Within r2SCAN, FeRh2 (space group I41/amd) is found to have a ρλ along the worst axis of 21.7 ×10⁻¹⁶ Ω m².
indium(III) arsenide (space group P4₂/mnm) was studied in r2SCAN+rVV10, where its nearest-neighbour In–As distance equals 2.61 Å.
Cd₅ZnSe₃Te₃ (space group P3m1) was studied in PET-MAD-S 1.6 (machine-learned potential), where its lowest optical phonon frequency at Γ (imaginary shown as negative) equals 18.29 cm^-1.
Within r2SCAN+U, Fe23O25 (space group P-1) is found to have a mean atomic volume of 10.3 Å^3/atom.
Within r2SCAN+rVV10, Y4Bi2SbAs (space group P2/m) is found to have an absorptive part ε2 of the interband dielectric function averaged from 800 to 2500 nm of 9.1.
P6₃/mcm Hf₅Si₃(10-10) deposited on Cmcm Gd₃NbO₇(100) was studied in r2SCAN+rVV10 (remark: this method failed a lab check: work of separation), where its ideal work of separation equals 2.23 J/m².
Within r2SCAN+rVV10, Cu3(TeO3)2F2 (space group C2/m) is found to have a nearest-neighbour Te–O distance of 1.84 Å, a nearest-neighbour Cu–F distance of 1.90 Å and a nearest-neighbour Cu–O distance of 1.90 Å.
Within HSE06, the (001) surface of Pb4CdS5 (space group Immm) (10.3 Å film) is found to have a mean nearest-neighbor separation of 2.852 Å, a geometric slab thickness excluding atomic radii of 8.190 Å and a minimum interatomic distance of 2.830 Å.
Cr substituting for Mo in ScMoNi₆ (space group Pmm2) (1 in every 4 substituted) was studied in r2SCAN, where its energy of substitution equals 0.51 eV.
Ru2MoGa (space group P4/mmm) was studied in r2SCAN, where its rigidity modulus equals 116 GPa, its Young's modulus equals 305 GPa, its Poisson's coefficient ν equals 0.31, its mass density equals 10.9 g cm⁻³, its bulk modulus (K) equals 265 GPa and its Ranganathan–Ostoja-Starzewski anisotropy index equals 0.75.
Within r2SCAN+U shifted to the HSE06 gap, Fe2Sn(PO4)3 (space group R-3c) is found to have a RI at 589 nm (polarization ⊥ c) of 2.04 and an index of refraction along c at a wavelength of 589 nm of 1.72.
Hf₂N₂Se (space group P-3m1) was studied in r2SCAN shifted to the HSE06 gap, where its static index of refraction (electronic only) equals 2.84, its high-frequency dielectric constant equals 8.06, its n at 589 nm equals 3.00, its Δn (long-wavelength limit) equals 0.099, its optical anisotropy Δn (589 nm) equals 0.111 and its absorption threshold for vertical transitions at α = 1 μm⁻¹ equals 3.33 eV.
Ba₂S (space group P4/nmm) was studied in G0W0 from r2SCAN, where its hot-electron lifetime at 2 eV (G0W0) equals 2.0 fs, its electron λ_inel (2 eV, G₀W₀) equals 0.7 nm, its electron λ_inel (5 eV, G₀W₀) equals 0.3 nm, its τh at 2 eV (G₀W₀) equals 0.6 fs and its hole λ_inel (2 eV, G₀W₀) equals 0.2 nm.
Fe₄O₅ (space group Cmcm) was studied in vdW-DF3-opt2, where its Fe spin moment equals 3.37 μB and its O spin moment equals 0.07 μB.
Within r2SCAN with HSE06's shift, amorphous Ge26Se74 (remark: a learned potential made the glass) is found to have a refractive index n at λ = 1550 nm of 2.440.
Within r2SCAN, rock-salt rubidium fluoride (space group Fm-3m) (spin-paired calculation) is found to have a mean atomic volume of 22.4 Å^3/atom. In the lab, RbF (Fm-3m) shows a volume of 22.43 Å³/atom (diffraction).